Compound; Symmetry; Case; Functional; Remark; Result; measured
KRbH2; R3m; -; DFT (PBEsol); -; "lowest zone-centre optic mode frequency (negative when imaginary) 61.12 cm^-1; mean high-frequency relative permittivity 2.925; directionally averaged long-wavelength refractive index 1.710; refractive index difference ne − no 0.020"; -
In2CaP2; R-3m; -; hybrid DFT (HSE06); -; computed band gap 1.12 eV; -
TaHf2Cu6As6; P-31m; +3% biaxial strain in the (11-20) plane; rev-vdW-DF2; -; near-Fermi-level density of states (DOS, window half-width ≈ 0.4 eV) 0.375 states/eV per atom; -
InCeCs2Cl6; Pmmn; -; r²SCAN+U; -; "occupied In 5s band center relative to the valence band maximum -2.50 eV; In 5p electron count per atom (filled states) 0.7; Cl 3p electron count per atom (filled states) 5.5; occupied Cl 3p band center relative to the valence band maximum -3.10 eV"; -
ThHf2Co9; R-3m; (0001) surface; DFT (r2SCAN); -; E_surf 2.09 J/m^2; -
cubic CaF2(110)/tetragonal ZnSiAs2(110); -; -; r²SCAN+rVV10 with HSE06 band edges; -; "VBM of CaF2 relative to ZnSiAs2 -5.63 eV; CBM of CaF2 relative to ZnSiAs2 2.17 eV"; -
wurtzite BP; P63mc; Al on B's site, in the growth that favours it most; r²SCAN with HSE06 band edges; -; midgap formation energy 2.69 eV; -
B-type Sc2O3; C2/m; +0.75% uniaxial strain along [001]; DFT (PBEsol); -; volume per atom 10.9 Å^3/atom; unstrained Sc2O3 (Ia-3): volume = 11.80 Å³/atom (diffraction)
delafossite CoPdO2; -; tungsten-on-cobalt substitution (WCo), 25% W; rMS-RPBEl; -; near-Fermi-level density of states (DOS, window half-width ≈ 0.4 eV) 0.549 states/eV per atom; -
FeCaF5 (001) surface; P21/c; top layer a half layer of F, then F, Fe, F, F, F, 2 Ca, F, F, F, Fe, F, 2 F and F, from the bulk band edges; hybrid DFT (HSE06); -; surface electron affinity (EA) 4.42 eV; -
ZrAgKTeSe2; P21/m; -; r²SCAN+rVV10; -; "normalized first moment of the occupied Te 5s projected density of states about EF -11.50 eV; Te 5p electron count per atom (filled states) 4.7; normalized first moment of the occupied Te 5p projected density of states about EF -2.79 eV; Se 4p electron count per atom (filled states) 4.8; normalized first moment of the occupied Se 4p projected density of states about EF -3.41 eV"; -
half-Heusler IrTiAs; F-43m; -; MACE-MPA-0 (machine-learned potential); -; formation energy -0.73 eV atom⁻¹; -
HgHfSc3B7 (0001) surface; P-31m; slab: large; BEEF-vdW, on RPBE's structures; -; adsorption energy ΔE_O calculated with the BEEF-vdW functional 1.55 eV; -
cadmium diphosphide; I4122; oxygen-on-phosphorus substitution (OP), in the growth that favours it most; r²SCAN with HSE06 band edges; -; "formation energy at the VBM for charge state +1 1.24 eV; formation energy at the VBM for charge state -1 3.62 eV"; -
BaNa2Si2O6; P21; -; DFT (r2SCAN); -; "Ps 4.9 μC cm⁻²; upper bound on the polarization switching barrier 28.8 meV atom⁻¹; upper bound on the polar well depth 28.8 meV atom⁻¹; upper limit on the intrinsic ferroelectric switching field Esw 160 MV/cm; excess energy of the non-polar reference phase over the polar crystal 28.8 meV atom⁻¹"; -
Ni9MnSc2; P4/mmm; -; DFT (r2SCAN); -; "Sc 3d electron count per atom (filled states) 2.1; normalized first moment of the occupied Sc 3d projected density of states about EF -2.59 eV; Mn 3d electron count per atom (filled states) 5.7; normalized first moment of the occupied Mn 3d projected density of states about EF -2.56 eV; Ni 3d electron count per atom (filled states) 8.8; normalized first moment of the occupied Ni 3d projected density of states about EF -1.98 eV"; -
CuAgBa; P-6m2; -; DFT (r2SCAN); -; "ab-plane electron-phonon resistivity at 300 K 12.34 μΩ·cm; e-ph resistivity at 300 K (I ∥ c) 21.54 μΩ·cm; λe-ph 0.207; conduction-electron mean free path at 300 K 15.63 nm"; -
orthorhombic BaZnF4(010)/cubic InP(110); -; -; r²SCAN+rVV10; -; "ideal work of separation (W_sep) 0.690 J/m^2; shortest interfacial contact distance 2.33 angstrom; interfacial dipole -1.15 eV"; -
BaAs2Te4; Fdd2; -; r²SCAN + SOC; -; "valence-band spin splitting Δv 200 meV; α (VB spin splitting) 0.99 eV Å; conduction band spin-splitting energy 7 meV; SOC-induced spin-splitting parameter α (conduction band) 0.25 eV Å"; -
Zn5Rh6Si; Immm; -; DFT (r2SCAN); -; "Rh 4d electron count per atom (filled states) 8.7; normalized first moment of the occupied Rh 4d projected density of states about EF -2.30 eV; Zn 3d electron count per atom (filled states) 10; normalized first moment of the occupied Zn 3d projected density of states about EF -6.92 eV; Si 3p electron count per atom (filled states) 2.8; normalized first moment of the occupied Si 3p projected density of states about EF -4.50 eV"; -
hexagonal MoTe2(0001)/orthorhombic AlGaN2(010) [wurtzite (10-10)]; -; -; r²SCAN+rVV10; -; "ideal work of separation (W_sep) 0.485 J/m^2; shortest interfacial contact distance 3.37 angstrom; interfacial dipole -0.205 eV"; -
Sn2Mo6O; Fm-3m; -; DFT (PBEsol); -; "lowest zone-centre optic mode frequency (negative when imaginary) 89.75 cm^-1; λe-ph 1.302; conduction-electron mean free path at 300 K 1.666 nm"; -
SrZnAsO; P-3m1; -; DFT (r2SCAN); -; "single-axis rms displacement u_rms (Sr, 0 K) 0.040 angstrom; single-axis rms displacement u_rms (Zn, 0 K) 0.045 angstrom; single-axis rms displacement u_rms (As, 0 K) 0.041 angstrom; single-axis rms displacement u_rms (O, 0 K) 0.059 angstrom"; -
CrMn2NaF8; Cmmm; -; r²SCAN+U; -; "Curie point temperature 20 K; mean-field transition temperature TMF 28 K; Curie–Weiss temperature 23 K; energy span of the magnon dispersion 8.1 meV; magnon stiffness 7.3 meV Å²; exchange stiffness constant Aex 0.25 pJ/m"; -
SrIn2O4; Pnma; -; RS-DDH; -; computed minimum direct band gap 4.231 eV; band gap = 3.67 eV (orthorhombic, powder, diffuse reflectance)
Ba4CaSe5; R-3m; at 300 K; r²SCAN+rVV10; -; "frequency at 50% cumulative lattice thermal conductivity for 100 nm grains 60 cm^-1; frequency at 90% cumulative lattice thermal conductivity for 100 nm grains 104 cm^-1"; -
SnIn2Te; I-42d; -; r²SCAN+rVV10; -; "D_calc 5.51 g/cc; decomposition energy ΔEd (compound minus competing phases) 21 meV atom⁻¹; crystal binding energy relative to isolated atoms 3.02 eV atom⁻¹"; -
V3GaCoSe8; R3m; -; DFT (r2SCAN); -; "C11 126 GPa; C12 36.0 GPa; C13 25.9 GPa; C33 119 GPa; C44 29.7 GPa; C14 8.3 GPa"; -
V2Ca2BaO8 (01-15) surface; R-3; top layer O, then O and O; DFT (r2SCAN); -; "filled surface-state level above Ev 0.40 eV; scalar surface stress ½ Tr f (positive if tensile) 0.6 N/m"; -
amorphous W71Al29; -; -; DFT (r2SCAN); "a learned potential made the glass; some cells are partly ordered; this method failed its lab check"; "κe + κL at 100 K 1.78 W/m·K; κe + κL at 150 K 2.51 W/m·K; κe + κL at 200 K 3.22 W/m·K; κe + κL at 250 K 3.93 W/m·K; κe + κL at 400 K 6.08 W/m·K; κe + κL at 500 K 7.54 W/m·K"; -
Co4Nd2Ba2O11; P2/m; -; r²SCAN+U; -; "nearest-neighbour Co–O distance 1.81 angstrom; nearest-neighbour Nd–O distance 2.53 angstrom; nearest-neighbour Ba–O distance 2.78 angstrom"; -
Fe2La3B2N3 (100) surface; I4/mmm; 5.5 Å film; DFT (r2SCAN); -; magnetization M 0.44 μ_B/atom; -